DFT results

vdW-DF-cx run on hexagonal boron(III) bromide (BBr3) in #176, under 3 GPa pressure finished: cell volume per atom = 23.5 Å³/atom [measured: BBr3 (P63/m) at ambient pressure: volume 30.65 Å³/atom (diffraction)]
r2SCAN meta-GGA run on Pb3As4 in P-43m finished: cell volume per atom = 30.4 Å³/atom
DFT (PBEsol) run on orthorhombic gallium(II) oxide (GaO) in #71 finished: cell volume per atom = 13.4 Å³/atom
MACE-MPA-0 (machine-learned potential) run on Al4NP3 in Amm2 finished: cell volume per atom = 17.8 Å³/atom